crystal  space group  case  measured  functional  remark  result
cubic Cs2CuAmCl6 (cesium copper americium chloride)  Fm-3m  -  -  r2SCAN+rVV10  -  calculated whole band gap of the insulating spin 3.76 eV
orthorhombic Ba2MgPuS5 (barium magnesium plutonium sulfide)  Cmc21  -  -  HSE  -  calculated band gap 1.61 eV
CoV  Pm-3m  -  -  DFT-LDA  -  volume 11.2 Å³ per atom
triclinic Br4C4S3  P-1  -  -  rVV10  -  volume 22.3 Å³ per atom
triclinic Ca2MnTaO6 (calcium manganese tantalum oxide)  P-1  -  -  r2SCAN with spin–orbit coupling  -  orbital moments (spins along [0.54 0.56 1], Mn) -0.031 μB; orbital moments (spins along [0.84 1 −0.20], Mn) -0.008 μB
tetragonal intermetallic Zr5Mn4Ir  P4/mmm  -  -  r²SCAN  -  reflectance (450 nm) 52 %; reflectance (550 nm) 61 %; reflectance (633 nm) 64 %; reflectance (650 nm) 63 %
Fe3VSe4  P-4  at 300 K  -  r²SCAN  -  cubic forces at classical thermal displacements percent of harmonic 20; four phonon percent of heat carrying phonons scattering 17; tunnelling percent of conductivity 1
rhombohedral HfLiO6RbTe(01-12) surface  R3  -  -  r2SCAN+rVV10  may be polar  surface energy 1.18 J/m²
rhombohedral indium metal (In)  R-3m  -  In (I4/mmm): volume 26.02 Å³/atom (diffraction)  r²SCAN  -  volume 32.7 Å³ per atom
C54 TiGe2  Fddd  -1.5% uniaxial strain along [001], other dimensions held  -  r²SCAN  without LO-TO splitting  highest zone-center phonon frequency 334 cm⁻¹
triclinic C2H20CuLi2N6O22P6(100) surface  P-1  top layer H2O, then O, from the bulk band edges  -  HSE  -  surface ionization energy 7.64 eV
orthorhombic intermetallic Nb6VW5  Immm  -  -  r²SCAN  -  states at Fermi level with spin-orbit coupling 0.69 per eV per atom; cohesive energy with spin-orbit coupling 6.74 eV/atom